Computed values

We ran r2SCAN+rVV10 on 1L-LaOI/1L-Bi$_{2}$Se$_{3}$ and found that its interface binding energy is 11.2 meV/Å^2, its d$_{int}$ is 3.60 Å and its interface dipole energy is -0.0920 eV. We ran r2SCAN+U on TiCoPr$_{2}$O$_{6}$ (space group No. 14) and found that its B/G is 2.28, its compressional wave velocity is 6.42 km/s, its transverse acoustic velocity is 3.38 km/s, its mean acoustic wave velocity is 3.78 km/s, its Debye temperature θ$_{D}$ is 488 K and its minimum lattice thermal conductivity is 1.4 W/(m K). When Ag$_{2}$BaSiS$_{3}$Se (space group No. 8) is calculated with r2SCAN, the volume per atom is 23.9 A^3/atom. We ran r2SCAN on AlInP$_{2}$ (space group No. 122) and found that its clamped-ion dielectric permittivity ε(∞) is 8.36, its vibrational part of the static dielectric constant is 2.64, its n is 2.89, its refractive index anisotropy (Δn) is 0.037, its below-bandgap Fresnel reflectance is 0.236 and its clamped-ion polarisability is 15.6 Å³ per formula unit. When AlInP2 (alloy, F-43m) is measured, the refractive index is 2.9251 (film, at 1735.21 nm, spectroscopic ellipsometry at 1.735 µm).